At the MACE-MPA-0 (machine-learned potential) level, Al3GaMg5O12Zn (Cm) shows a bulk modulus of 152 GPa.

According to r2SCAN meta-GGA, F2SV2 (R3m) has a largest atomic moment of 2.18 μB, a magnetisation of 0.00 T and a lead of parallel spins over the best other order of -152 meV per magnetic atom.

According to DFT-LDA, AlB2-type scandium diboride (remark: doubtful; without LO-TO splitting) has a highest zone-center phonon of 785 cm⁻¹.

According to DFT (PBEsol), CsCl-type CaCd has a density of states within about 0.2 eV of the Fermi level of 0.653 states/eV per atom, a mean Fermi velocity of 6.995 10⁵ m/s, a shear modulus (Hill average) of 21.32 GPa, a Young's modulus (Hill average) of 53.45 GPa, an elastic constant C11 of 51.08 GPa and an elastic constant C12 of 28.65 GPa.

At the DFT (PBEsol) level, a two-dimensional structure of Te4TiZr (-3% biaxial strain in its plane) shows a work function of 4.77 eV.

According to r2SCAN meta-GGA, Se2TlY (R-3m) has a density of 6.43 g/cm³, an energy above competing phases of -48 meV/atom and a cohesive energy of 4.43 eV/atom. Experimentally, Se2TlY (monoclinic) has a density of 6.34 g/cm³ (X-ray).

According to B3PW91, GeSi (P3m1) (+1.2% biaxial strain in the (0001) plane) has a calculated band gap of 1.47 eV. Experimentally, Si0.5Ge0.5 (alloy, amorphous) has an optical gap of 1.45 eV (film, hydrogenated a-Si,Ge:H, about 50 at.% Ge, glow discharge, Tauc plot).

At the DFT (PBEsol) level, fluorite CdF2 (Fm-3m) (+0.75% biaxial strain in the (001) plane) shows a lowest optical phonon at the zone centre (negative if imaginary) of 210.3 cm⁻¹, a mean lattice thermal conductivity at 300 K of 3.347 W/(m K), a lattice thermal conductivity across the c axis at 300 K of 3.320 W/(m K), a lattice thermal conductivity along the c axis at 300 K of 3.401 W/(m K) and a mean lattice thermal conductivity at 300 K with a single isotope of each element of 3.353 W/(m K). Measurements on unstrained CdF2 (Fm-3m) find a thermal conductivity of 4.4 W/(m K) (300 K, steady-state longitudinal heat flow) and a thermal conductivity of 4.3 W/(m K) (300 K).